compound, symmetry, system, functional, volume [Å^3/atom], lab value
ErCoGa5, P4/mmm, -, r2SCAN meta-GGA, 16.6, -
Al2GeS, I-42d, at 6 GPa, r2SCAN meta-GGA, 20.3, -
CaGa3Al, I4mm, -, DFT (PBEsol), 19.9, -
Pb2ZrO4, I4/mmm, -, HSE06 hybrid DFT, 15.7, -
Sc2VSi2, C2/m, -, DFT (PBE), 17.7, -
SrTiO3, R3m, -, r2SCAN meta-GGA, 12.0, SrTiO3 (Pm-3m): volume 11.91 Å³/atom (diffraction)
TiAgF6, P-1, -, MACE-MPA-0 (machine-learned potential), 16.2, volume 14.10 Å³/atom (diffraction)
NaCuHgSnSe4, I-4, -1.2% biaxial strain in the (110) plane, r²SCAN+rVV10, 26.6, -
AgBiSe2, I41/amd, -, r²SCAN+rVV10, 24.6, AgBiSe2 (R-3m): volume 24.77 Å³/atom (diffraction)
Lu2MoO6, I41/acd, -, r2SCAN meta-GGA, 12.2, -
ordered Ta1.5Nb0.5O5, Cm, -0.8% biaxial strain parallel to (001), DFT (PBEsol), 13.7, -
KPbPO4, Pnma, -, r2SCAN meta-GGA, 15.1, -